r2SCAN+U predicts that Li4AlCr3O8 (space group P-1) has a volume per atom of 9 Å³/atom.
r2SCAN+rVV10 gives Sb3SeI7 (space group P3m1) a volume per atom of 39 Å³/atom.
r²SCAN predicts that ZrTiAs (space group I4/mmm) (under an applied pressure of 15 GPa) has a volume per atom of 16 Å³/atom.
LDA gives V5Co (space group Cmmm) a volume per atom of 12 Å³/atom.
rVV10 predicts that C5H4N2Se2 (space group P21/m) has a volume per atom of 12 Å³/atom.
r2SCAN+rVV10 predicts that CaAgBi (space group P-62m) has a volume per atom of 26 Å³/atom.
r²SCAN gives MgBeH4 (space group Cmcm) a volume per atom of 9 Å³/atom.
HSE gives ramsdellite-type titanium dioxide (uniaxial [010] strain of +1.5%) a volume per atom of 11 Å³/atom. Experiment gives unstrained TiO2 (Pnma) a volume of 11.43 Å³/atom (diffraction).
r2SCAN+rVV10 gives yttrium tritelluride (space group I41/amd) a volume per atom of 30 Å³/atom.
r²SCAN predicts that EuAcAl3O7 (space group P21) has a volume per atom of 14 Å³/atom.
HSE predicts that Sc2AsTe (space group P63/mmc) has a volume per atom of 23 Å³/atom.
r²SCAN gives ordered Ba0.75Sr0.25O (space group Cmmm) a volume per atom of 20 Å³/atom.
GGA-PBEsol gives Ti3VC2P2 (space group P-3m1) (uniaxial [0001] strain of +3.6%) a volume per atom of 12 Å³/atom.
PET-OMat-S (machine-learned potential) gives Cu2GeSeTe2 (space group Imm2) a volume per atom of 26 Å³/atom.
r²SCAN gives Hf3RuCd2 (space group P4/mmm) a volume per atom of 20 Å³/atom.
r²SCAN predicts that Y2ScSi2 (space group P4/mbm) has a volume per atom of 22 Å³/atom.
HSE06+D3 gives AgZnAuSiTe4 (space group I-4) a volume per atom of 28 Å³/atom.
r2SCAN+U predicts that ZnNiMnO4 (space group P4122) has a volume per atom of 10 Å³/atom.
r²SCAN gives Fe6BN2 (space group P-31m) (at 15 GPa) (remark: doubtful) a volume per atom of 10 Å³/atom.
r²SCAN predicts that a random mixed crystal of Lu0.75Ti0.25B2 (space group P6/mmm) has a volume per atom of 10 Å³/atom.
LDA gives K2GeH6 (space group Fm-3m) a volume per atom of 12 Å³/atom.
r²SCAN gives La2Cu2Ge3 (space group Cmcm) a volume per atom of 20 Å³/atom.
r2SCAN+U+rVV10 predicts that KNiBr4 (space group P-1) has a volume per atom of 28 Å³/atom.
MACE-MPA-0+D3(BJ) (machine-learned potential) predicts that BiSb3S4Te2 (space group Cm) (uniaxial [010] strain of +2%) has a volume per atom of 27 Å³/atom.